r2SCAN shifted to the HSE06 gap run on hafnium pyrophosphate (P-1) finished: refractive index at long wavelengths = 1.60, electronic permittivity = 2.58, refractive index at 589 nm = 1.62, birefringence at long wavelengths = 0.033, birefringence at 589 nm = 0.034, Abbe number = 64
LAK run on NiAs-type SnPt finished: lattice constant a = 4.210 Å, lattice constant c = 5.565 Å [expt.: a = 4.108, c = 5.45 Å (diffraction)]
G0W0+BSE run on CH4N2Te (Pnma) finished: binding energy of the lowest direct exciton = 1.186 eV, energy of the lowest bright exciton = 3.930 eV, refractive index at 589 nm with excitons = 1.904
r2SCAN+rVV10 run on DyCaKCl6 (P-31c) finished: electron density of states mass = 6.4 m_e, effective density of conduction states at 300 K = 4.1e+20 per cm³, distance to the next conduction band = 0.00 eV, hole mass = 4.9 m_e, hole density of states mass = 11 m_e, effective density of valence states at 300 K = 9e+20 per cm³
DFT-r2SCAN run on MoVSiGe3 (Cm) finished: volume = 14.3 Å³ per atom
r2SCAN+rVV10 run on Mo2CsO6 (R3m) (remark: the magnetic order is undecided) finished: largest atomic moment = 0.29 μB, magnetisation = 0.00 T
DFT-HSE06 run on Rb4AuBr3 (Cmmm) finished: calculated least direct gap = 3.95 eV, calculated band gap with spin-orbit coupling = 3.89 eV, calculated least direct gap with spin-orbit coupling = 3.89 eV
PET-OMAD-S (machine-learned potential) run on PdSrP (I4_1md), (1 0 0) face, thickness t = 8.4 Å finished: surface energy = 0.94 J/m²
r2SCAN+rVV10 run on P-3m1 CaMg2As2(0001) on Fd-3m C(111) finished: shortest distance across = 2.06 Å
r2SCAN+U run on CrMnTeO6 (C2/c) finished: elastic constant (C11) = 317 GPa, elastic constant (C12) = 128 GPa, elastic constant (C13) = 76.6 GPa, elastic constant (C22) = 315 GPa, elastic constant (C23) = 90.2 GPa, elastic constant (C33) = 186 GPa
DFT-r2SCAN run on Ti2PdBa6O11 (Immm) finished: volume = 16.0 Å³ per atom
r2SCAN+rVV10 run on Nb3Ge(100) (Pm-3n)/CaO(100) (Fm-3m) junction finished: shortest distance across = 2.06 Å, interface dipole = 2.01 eV